DFT results

K3Y(AsO4)2 (space group P-3m1) by r²SCAN → electron mass (in the ab plane) 0.48 m_e, electron mass (along c) 0.50 m_e
tetragonal Ga3Au4CuCa2 (space group P-4m2) by r²SCAN → unscreened plasma energy of free electrons 5.61 eV, least unscreened plasma energy over polarisations 4.72 eV, lowest plasmon 11.17 eV, plasmonic quality −ε1/ε2 at 633 nm 0.99, sunlight absorbed by an opaque piece 28 %, daylight through a 10 nm film 32 %
rhombohedral PbBaPCl (space group R3m) by GGA-PBEsol → lowest optical phonon at the zone centre (negative if imaginary) 62.23 cm⁻¹, mean electronic relative permittivity 7.429, long-wavelength refractive index (mean over directions) 2.726
Mg2CdZn2Se5 (space group Imm2), (010) surface, ending in ZnSe over MgSe, from the bulk band edges by HSE → surface electron affinity 4.07 eV
hexagonal TiLa3Sb5 (space group P6_3/mcm), neutral point defect v_Sb, under Sb-rich growth conditions, lattice site 4d (1/3, 2/3, 0) by r²SCAN+rVV10 → unrelaxed formation energy 2.06 eV, change of net moment 0.0 μB
RhS2O6F2 (space group P-1) by r²SCAN+rVV10 → mean spins with what they induce (Rh) 1 μB
orthorhombic HfCs2Se3 (space group Cmcm) by r²SCAN+rVV10 → mean electron effective mass 0.63 m_e
HfTaIr6 (space group Fm-3m) by MS1 → density of states within about 0.2 eV of the Fermi level 0.513 states/eV per atom
tetragonal La2TmO4I (space group P4/mmm) by SevenNet-l3i5 (machine-learned potential) → elastic constant C44 16.69 GPa, Poisson's ratio (Hill average) 0.291, longitudinal speed of sound in a polycrystal 4.062 km/s, transverse speed of sound in a polycrystal 2.205 km/s, elastic Debye temperature 270.6 K
orthorhombic Pt3Pd4Mo (space group Pmmn) by r²SCAN → plasma frequency 3.27 eV, rms Fermi velocity 2.69 ×10⁵ m/s, resistivity times mean free path 13.5 ×10⁻¹⁶ Ω m², lowest plasma frequency 2.97 eV, highest plasma frequency 3.50 eV, resistivity times mean free path along best axis 11.5 ×10⁻¹⁶ Ω m²
o-Zr3N4 (101) surface, ZrN-terminated, with N beneath by r²SCAN → surface energy 2.22 J/m2
tetragonal Pd2Y2O5 (space group P4_2/m) by r²SCAN → shear modulus 49.9 GPa, Young's modulus 136 GPa, Poisson ratio 0.36, density 6.97 g/cm³, hydrostatic bulk modulus 156 GPa, universal anisotropy index 2.5
hexagonal Cu3Rh3Ir (0001) surface (space group P6_3/m), thickness t = 8.6 Å by GGA-PBEsol → density of states within about 0.2 eV of the Fermi level 1.189 states/eV per atom
monoclinic Al2Na2As3 (space group P2_1/c) by r²SCAN shifted to the HSE06 gap → computed onset above band gap 0.13 eV, onset of direct absorption at 10 per μm 2.88 eV, direct absorption at 589 nm 2.1 per μm, efficiency of an ideal solar cell 0.5 μm thick by direct absorption 21.6 %
orthorhombic Au10AgBa (space group Pmmm) by r²SCAN → colour CIELAB (L*) 79, colour CIELAB (a*) -1, colour CIELAB (b*) 7, colour CIELAB (C*) 7
triclinic V2O3 (space group P1) by HSE → computed least direct gap 2.94 eV; vs measured: V2O3 (C2/c): band gap = 0.6 eV (at an unstated temperature)